With PBEsol+DMFT, we obtain for tetragonal ZrRuIr2 (P4/mmm) a γ of 11.544 mJ/(mol K²). Calculations on cubic CrIr7 (Fm-3m) with PBEsol+DMFT yield a γ of 30.872 mJ/(mol K²). With PBEsol+DMFT, we obtain for CsCl-type RuAl (+4.5% shear, axes [001] and [110]) a γ of 4.578 mJ/(mol K²). Calculations on AlB2-type NbB2 (P6/mmm) with PBEsol+DMFT yield a γ of 2.634 mJ/(mol K²). In the lab, it shows a Sommerfeld coefficient of 2.22 mJ/(mol K²) (roughly, below 10 K, by relaxation calorimetry, on a polycrystal). Calculations on cubic V4Fe7RhSi4 (P-43m) with PBEsol+DMFT yield a γ of 103.50 mJ/(mol K²). Calculations on trigonal Ta4IrRuAl6 (P-3m1) with PBEsol+DMFT yield a γ of 14.77 mJ/(mol K²). Calculations on cubic CoCu (Pm-3m) with PBEsol+DMFT yield a γ of 45.74 mJ/(mol K²). With PBEsol+DMFT, we obtain for Ru2GeO (R3m) a γ of 9.304 mJ/(mol K²).